tantalum titanium carbide Ta₄TiC₅ (Immm, orthorhombic), (010) surface, 4.4 Å slab / PBEsol+DMFT / electronic heat capacity coefficient γ 9.76 mJ/(mol K²)
Ta-Cr compound Ta₃Cr (P4/mmm, tetragonal) / PBEsol+DMFT / electronic heat capacity coefficient γ 13.452 mJ/(mol K²)
TaMoSi₂C₄ (P3m1, trigonal), under 4 GPa pressure / PBEsol+DMFT / electronic heat capacity coefficient γ 8.896 mJ/(mol K²)
Ti-Au-Zn-Al compound TiAuZnAl (Pmmm, orthorhombic) / PBEsol+DMFT / electronic heat capacity coefficient γ 6.072 mJ/(mol K²)
Ta₃Ti₃Ge₂Si (P-62m, hexagonal) / PBEsol+DMFT / electronic heat capacity coefficient γ 12.996 mJ/(mol K²)
TiPt2Al4 (R-3m) / PBEsol+DMFT / electronic heat capacity coefficient γ 21.693 mJ/(mol K²)
cobalt (0001) (Co) (P6/mmm, hexagonal), 6.4 Å slab / PBEsol+DMFT / electronic heat capacity coefficient γ 20.14 mJ/(mol K²)
Nb-Ni-Pd compound NbNiPd (Pmmm, orthorhombic), (1,1) superlattice / PBEsol+DMFT / electronic heat capacity coefficient γ 6.045 mJ/(mol K²)
Ti-Mo-Pt compound Ti₂MoPt (P4/mmm, tetragonal) / PBEsol+DMFT / electronic heat capacity coefficient γ 8.472 mJ/(mol K²)
niobium carbide (NbC) (P-6m2, hexagonal) / PBEsol+DMFT / electronic heat capacity coefficient γ 4.304 mJ/(mol K²); vs expt.: NbC (Fm-3m): Sommerfeld coefficient = 3 mJ/(mol K²) (from the normal state's heat capacity, on a pressed powder)
Ni3InSn2 (P6/mmm) / PBEsol+DMFT / electronic heat capacity coefficient γ 5.202 mJ/(mol K²)
Mn-Ga compound MnGa₄ (Im-3m, cubic), under biaxial strain of +1% in the (111) plane / PBEsol+DMFT / electronic heat capacity coefficient γ 19.765 mJ/(mol K²); vs expt.: MnGa4 (Im-3m): Sommerfeld coefficient = 9.15 mJ/(mol K²) (at low temperatures, by relaxation calorimetry, on several crystals glued together)